PET-OMAD-S (machine-learned potential) run on A15 V₃Si finished: frequency of the lowest Γ-point optical mode (negative values denote imaginary frequencies) = 188.2 cm-1, orientation-averaged linear thermal expansion coefficient α_L(300 K) = 8.454 ppm/K, heat-capacity-weighted average of the mode Grüneisen parameters at 300 K = 1.627, heat capacity C_p at 300 K = 89.68 J/(mol K), entropy S at T = 298.15 K = 93.84 J/(mol K) [lab value: linear thermal expansion coefficient 8 10⁻⁶/K (A15, Cr3Si type), heat capacity 90.52 J/(mol K) (298 K, about 98% pure), standard entropy 97.9 J/(mol K) (cubic, 298 K)]
PBEsol, harmonic, at constant volume run on ThIrSn (space group P6̄2m), element: Sn finished: constant-volume heat capacity at 298 K (PBEsol, harmonic approximation) = 72.9 J/(mol K)
PET-OMAD-S (machine-learned potential) run on zinc-blende ZnTe finished: orientation-averaged linear thermal expansion coefficient α_L(300 K) = 8.366 ppm/K, heat-capacity-weighted average of the mode Grüneisen parameters at 300 K = 0.865, heat capacity C_p at 300 K = 48.36 J/(mol K), entropy S at T = 298.15 K = 81.58 J/(mol K) [lab value: linear thermal expansion coefficient 8.2 10⁻⁶/K (300 K), Grüneisen parameter 0.07 (zincblende, low-temperature limit, from thermal expansion), heat capacity 49.7 J/(mol K) (zincblende, 298 K), standard entropy 81.94 J/(mol K) (298.15 K, adiabatic calorimetry)]
PBEsol run on Hf₂VB₆ (space group R3̄m) finished: orientation-averaged linear thermal expansion coefficient α_L(300 K) = 5.228 ppm/K, heat-capacity-weighted average of the mode Grüneisen parameters at 300 K = 1.444, heat capacity C_p at 300 K = 144.81 J/(mol K), entropy S at T = 298.15 K = 118.98 J/(mol K)
PET-OMat, harmonic (on a structure that the potential relaxed and DFT didn't) run on Sc₃TiFe₂Si₄ (space group Cm) finished: edge ratio ν_high/ν_low of the lowest-lying vibrational band gap predicted by an ML potential (1 for a gapless spectrum) = 1.1, MLIP zero-point energy E_ZPE = 46.8 meV/atom, vibrational entropy at 298 K from a machine-learning potential = 237 J/(mol K), constant-volume heat capacity C_V at 298 K (MLIP, harmonic approximation) = 218 J/(mol K)
PBEsol run on Ti₃NbC₄ (space group Pm3̄m) finished: orientation-averaged linear thermal expansion coefficient α_L(300 K) = 5.612 ppm/K, heat-capacity-weighted average of the mode Grüneisen parameters at 300 K = 1.661, heat capacity C_p at 300 K = 141.92 J/(mol K), entropy S at T = 298.15 K = 108.16 J/(mol K)
PBEsol run on rock-salt SrTe (space group Fm3̄m) finished: orientation-averaged linear thermal expansion coefficient α_L(300 K) = 15.30 ppm/K, heat-capacity-weighted average of the mode Grüneisen parameters at 300 K = 1.458, heat capacity C_p at 300 K = 49.92 J/(mol K), entropy S at T = 298.15 K = 91.74 J/(mol K)
PET-OMAD-S (machine-learned potential) run on delafossite CuGaO₂, at 15 GPa finished: entropy S at T = 298.15 K = 79.44 J/(mol K) [lab value: CuGaO2 (R-3m) at ambient pressure: standard entropy 83.3 J/(mol K) (298 K)]
PET-OMAD-S (machine-learned potential) run on SrGa2 (space group P6/mmm) finished: frequency of the lowest Γ-point optical mode (negative values denote imaginary frequencies) = 79.94 cm-1, orientation-averaged linear thermal expansion coefficient α_L(300 K) = 24.86 ppm/K, linear thermal expansion coefficient perpendicular to the c axis at 300 K = 25.81 ppm/K, linear thermal expansion coefficient parallel to the c axis at 300 K = 22.95 ppm/K, heat-capacity-weighted average of the mode Grüneisen parameters at 300 K = 1.727, heat capacity C_p at 300 K = 75.33 J/(mol K)
r²SCAN+U, harmonic, at constant volume run on Li₃WO₄ (space group P1̄) finished: harmonic lattice specific heat at T = 298 K at the r²SCAN+U level = 148.0 J/(mol K)
PBEsol run on C15 LuRh₂ (space group Fd3̄m) finished: frequency of the lowest Γ-point optical mode (negative values denote imaginary frequencies) = 54.37 cm-1, orientation-averaged linear thermal expansion coefficient α_L(300 K) = 8.668 ppm/K, heat-capacity-weighted average of the mode Grüneisen parameters at 300 K = 1.979, heat capacity C_p at 300 K = 74.16 J/(mol K), entropy S at T = 298.15 K = 115.41 J/(mol K)
PET-OMAD, harmonic (on a structure that the potential relaxed and DFT didn't) run on CaPtH₂ (space group P4/mmm) finished: edge ratio ν_high/ν_low of the lowest-lying vibrational band gap predicted by an ML potential (1 for a gapless spectrum) = 1.07, MLIP zero-point energy E_ZPE = 92.7 meV/atom, vibrational entropy at 298 K from a machine-learning potential = 84.0 J/(mol K), constant-volume heat capacity C_V at 298 K (MLIP, harmonic approximation) = 62.4 J/(mol K)
r²SCAN with the coupling to phonons run on rock-salt SnAs (space group Fm3̄m) finished: r2SCAN Sommerfeld coefficient = 2.26 mJ/(mol K²) [lab value: Sommerfeld coefficient 2.18 mJ/(mol K²)]
r²SCAN+rVV10, quasi-harmonic to first order, at constant pressure run on Na4MgBi2 (space group R3m) finished: C_P (r²SCAN, T = 300 K) = 177.8 J/(mol K)
PET-OMAD-S (machine-learned potential) run on wurtzite CdSe (space group P6₃mc) finished: frequency of the lowest Γ-point optical mode (negative values denote imaginary frequencies) = 31.75 cm-1, orientation-averaged linear thermal expansion coefficient α_L(300 K) = 4.110 ppm/K, linear thermal expansion coefficient perpendicular to the c axis at 300 K = 3.196 ppm/K, linear thermal expansion coefficient parallel to the c axis at 300 K = 5.939 ppm/K, heat-capacity-weighted average of the mode Grüneisen parameters at 300 K = 0.444, heat capacity C_p at 300 K = 48.24 J/(mol K) [lab value: linear thermal expansion coefficient 3.8 10⁻⁶/K (300 K), linear thermal expansion coefficient 4.4 10⁻⁶/K (wurtzite, in the basal plane, 300 K), linear thermal expansion coefficient 3 10⁻⁶/K (wurtzite, along c, 300 K), heat capacity 49.43 J/(mol K) (α, 298 K)]
PET-OMAD-S (machine-learned potential) run on D022 TiAl3 (space group I4/mmm) finished: orientation-averaged linear thermal expansion coefficient α_L(300 K) = 12.86 ppm/K, heat-capacity-weighted average of the mode Grüneisen parameters at 300 K = 1.649, heat capacity C_p at 300 K = 89.80 J/(mol K), entropy S at T = 298.15 K = 91.16 J/(mol K) [lab value: linear thermal expansion coefficient 13.5 10⁻⁶/K, heat capacity 90.48 J/(mol K) (powder, 298.15 K, adiabatic calorimetry), standard entropy 94.56 J/(mol K) (298 K)]